Simulation summary

compound; space group; measured; method; vibrational entropy at 50 K [J/(mol K)]; vibrational entropy at 100 K [J/(mol K)]; vibrational entropy at 200 K [J/(mol K)]; vibrational entropy at 298 K [J/(mol K)]; vibrational entropy at 600 K [J/(mol K)]; vibrational entropy at 1000 K [J/(mol K)]
CrAl2GaS6; C2/c, No. 15; -; DFT (r2SCAN); 16; 64; 166; 247; 407; 532
CaH2F4; Fddd, No. 70; -; DFT (r2SCAN); 9.8; 37.8; 91.7; 133.0; 221.9; 300.3
phase III Na2SO4; -; standard entropy 154.91 J/(mol K) (III, 298.15 K); DFT (r2SCAN); 14.0; 47.6; 106.4; 151.2; 248.5; 330.4
Ni2HfSi2; I4/mmm, No. 139; -; DFT (r2SCAN); 10.0; 37.5; 90.0; 130.5; 211.0; 273.5
FeLiRb2F6; Fm-3m, No. 225; -; r²SCAN+U; 24; 83; 195; 279; 442; 567
Rb3BP2; C2/c, No. 15; -; r²SCAN+rVV10; 49.8; 111.6; 191.4; 243.0; 340.2; 414.6
Y3O2F5; Pnma; -; DFT (r2SCAN); 12; 52; 146; 223; 381; 505
SnZnAsP; Cc, No. 9; -; DFT (r2SCAN); 16.0; 45.2; 95.2; 130.4; 196.8; 247.2
HgNa4P2; R-3m, No. 166; -; r²SCAN+rVV10; 35.0; 95.9; 191.1; 254.8; 373.1; 461.3
TiSc2O5; Cmcm, No. 63; -; DFT (r2SCAN); 4.0; 23.2; 79.2; 132.0; 250.4; 346.4
Al11ZnLaO19; P6_3mc, No. 186; -; DFT (r2SCAN); 10; 58; 214; 394; 832; 1210
Pt2ErSi2; P4/nmm, No. 129; -; DFT (r2SCAN); 25.0; 66.5; 129.0; 173.0; 256.0; 318.5
MnP-type RuP; -; -; DFT (r2SCAN); 4.2; 14.4; 35.0; 51.4; 83.8; 108.6
UNa8O6; R-3, No. 148; -; r²SCAN+rVV10; 24; 94; 249; 370; 612; 798
BiMn2O5; Pbam; -; r²SCAN+U; 10.4; 36.8; 97.6; 152.0; 272.0; 368.8
AlTe; P6_3/mmc, No. 194; -; r²SCAN+rVV10; 11.4; 27.4; 52.6; 70.0; 103.4; 128.4
WYBa2O6; C2/m, No. 12; -; r²SCAN+U; 26; 83; 186; 263; 420; 544
Ga4Yb; C2/m, No. 12; -; DFT (r2SCAN); 36.5; 88.5; 161.5; 208.5; 294.0; 357.0
GaMnCuSe3; Cm, No. 8; -; DFT (r2SCAN); 32.4; 85.2; 167.4; 222.6; 324.0; 400.2
SnSrTeO6; P312, No. 149; -; DFT (r2SCAN); 14.4; 47.7; 116.1; 175.5; 307.8; 416.7
beta-W; -; W (Im-3m): standard entropy 32.6 J/(mol K) (298.15 K, evaluated compilation); DFT (r2SCAN); 2.6; 10.7; 24.5; 33.8; 50.8; 63.4
β-Na2S2; -; Na2S2 (P-62m): standard entropy 25 cal/(mol K) (298 K); DFT (r2SCAN); 11.6; 42.4; 94.8; 130.4; 197.6; 248.0
Fe2La2S5; Cmc2_1, No. 36; -; DFT (r2SCAN); 28.8; 95.4; 210.6; 290.7; 441.0; 554.4
Ca4Mn2O7; Cmce; -; r²SCAN+U; 13; 58; 170; 265; 465; 624
chalcopyrite AlAgS2; -; -; DFT (r2SCAN); 20.8; 47.6; 92.0; 124.8; 189.6; 239.6
Ca3SiO; Pnma, No. 62; -; DFT (r2SCAN); 10.0; 38.5; 95.5; 138.0; 220.0; 282.5
TaCu3Se2S2; Cmm2, No. 35; -; DFT (r2SCAN); 34.4; 96.8; 200.0; 271.2; 404.8; 505.6
Cd2MgS3; Cmc2_1, No. 36; -; DFT (r2SCAN); 28.8; 71.4; 143.4; 195.6; 295.2; 370.2
IrPt2O6; C2/m, No. 12; -; r²SCAN+rVV10; 12.6; 37.8; 93.6; 148.5; 277.2; 385.2
CuLaTeS; P2_1/c, No. 14; -; DFT (r2SCAN); 21.2; 60.4; 117.2; 154.4; 222.8; 273.2
CoP3 skutterudite; -; standard entropy 98.4 J/(mol K) (298 K); DFT (r2SCAN); 1.2; 9.2; 39.2; 68.0; 129.6; 178.8
RhSbSe; P2_13, No. 198; -; DFT (r2SCAN); 6.6; 27.9; 67.2; 94.5; 144.9; 182.7